| Crystal | Symmetry | System | Method | Remark | Result | experiment |
|---|---|---|---|---|---|---|
| Mg5AsP7 | Cm | - | GGA-PBEsol | - | heat of formation -0.42 eV atom⁻¹ | - |
| KH4F5 | I41/a | - | HSE | - | calculated bandgap 9.95 eV | - |
| GeSi2 | P-3m1 | under biaxial strain of -1.5% in the (0001) plane | r²SCAN | without LO-TO splitting | highest phonon wavenumber at q = 0 (without LO–TO splitting) 513 cm⁻¹ | - |
| Mg2ZrS3O | Cm | - | GGA-PBEsol | - | heat of formation -1.75 eV atom⁻¹ | - |
| InAl2As2Sb | I-4m2 | - | SevenNet-l3i5 (machine-learned potential) | - | compression modulus 55 GPa | - |
| Ta(110) covered by YF3(111) | - | - | r²SCAN+rVV10 | an idealized interface; this method failed its lab check | relaxed-ion interfacial 1/C -0.3 m²/F; extra SiO₂-equivalent thickness with electronic and lattice screening -0.1 Å | - |
| lithium copper selenide LiCu2Se2 | P-3m1 | - | r²SCAN | - | 3d-projected local density of states at the Fermi level per eV per copper atom 0.66; 4p-projected local density of states at the Fermi level per eV per selenium atom 0.91 | - |
| NiCuAl intermetallic | Cmcm | - | r²SCAN | - | C_abs/V of a small sphere in water (400–700 nm) 26 μm²/μm³; C_abs/V of a small sphere in water (700–1350 nm) 4.1 μm²/μm³ | - |
| francium lead arsenide FrPbAs | R3m | - | r²SCAN+rVV10 | - | first-neighbor distance r(Pb–As) 2.84 Å; first-neighbor distance r(Fr–As) 3.54 Å | - |
| FrScF4 | Cmcm | - | r²SCAN | - | conduction-band effective mass 1.90 m_0 | - |
| VNi5Pt6 | Cmmm | - | r²SCAN | - | V local moment -0.76 μ_B | - |
| gadolinium nickel oxide Gd2Ni2O5 | P4/mmm | - | r²SCAN+U | - | pressure coefficient of the band gap dE_g/dP -31.8 meV/GPa; calculated volumetric deformation potential of the energy gap 4.47 eV; normalized volume derivative of the magnetic moment, (V/M)(dM/dV) 0.10; hydrostatic bulk modulus 140 GPa | - |
| K2Sc2Sb2S | I4/mmm | - | r²SCAN+rVV10 | - | plasma frequency ω_p 1.44 eV; rms electron group velocity at E_F 3.68 ×10⁵ m/s; resistivity–mean free path product (ρλ) 91.0 ×10⁻¹⁶ Ω m²; minimum unscreened plasma frequency 1.29 eV; max. plasma freq. 1.51 eV; ρλ product along the best axis 87.2 ×10⁻¹⁶ Ω m² | - |
| NiPt4Au intermetallic | P4/mmm | - | r²SCAN + SOC | - | orbital moment μ_L of Au for spins parallel to the c axis -0.001 μ_B; m_orb(Au) for M ∥ a 0.003 μ_B | - |
| chalcopyrite CdGeAs2 | I-42d | - | HSE | - | mean atomic volume 25.3 A^3/atom | - |
| strontium antimonide SrSb3 | C2/m | - | r²SCAN+rVV10 | - | antimony 5s occupation number per atom 1.8; mean energy of the filled antimony 5s states measured from the Fermi level -9.43 eV; antimony 5p occupation number per atom 3.6; mean energy of the filled antimony 5p states measured from the Fermi level -2.87 eV | - |
| Fe3Zn intermetallic | P4/mmm | - | MACE-MPA-0 (machine-learned potential) | - | frequency of the lowest Γ-point optical mode (negative values denote imaginary frequencies) 107.4 cm⁻¹ | - |
| Ir on O-terminated diamond(001) | - | - | r²SCAN | - | specific interfacial energy 1.50 J/m2 | - |
| Ta3CP | Cmcm | - | r²SCAN | - | V_zz(C) -1.19 ×10²¹ V/m²; asymmetry parameter of the electric field gradient at C 0.35; V_zz(P) -2.64 ×10²¹ V/m²; asymmetry parameter of the electric field gradient at P 0.90 | - |
| Y6Mg23Pt | Fm-3m | - | r²SCAN | - | 4d-projected local density of states at the Fermi level per eV per yttrium atom 1.95; 5d-projected local density of states at the Fermi level per eV per platinum atom 0.15 | - |
| YMnIr | Imma | - | r²SCAN | - | C_abs/V of a small sphere in water (400–700 nm) 14 μm²/μm³; C_abs/V of a small sphere in water (700–1350 nm) 5.1 μm²/μm³ | - |
| body-centered cubic Nb | - | - | vdW-DF2 | - | electronic DOS in a window of about ±0.2 eV centered on the Fermi energy 1.717 states/eV per atom; average Fermi velocity 5.031 10⁵ m/s; ħω_p (directional average) 8.623 eV; ρ_0λ averaged over transport directions 4.104 10⁻¹⁶ Ω m² | plasma energy = 7.21 eV (from infrared Drude fit, optical), product of resistivity and mean free path = 3.7 10⁻¹⁶ Ω m² (the empirical constant of Goodman and Kuhn) |
| MgO | Pm-3m | at 8 GPa | TPSS | - | conduction-band effective mass 0.29 m_0 | - |
| BaYGe4N7 | P63mc | - | r²SCAN | - | root-mean-square displacement of Ba along one axis at 0 K 0.038 Å; root-mean-square displacement of Y along one axis at 0 K 0.034 Å; root-mean-square displacement of Ge along one axis at 0 K 0.034 Å; root-mean-square displacement of N along one axis at 0 K 0.056 Å | - |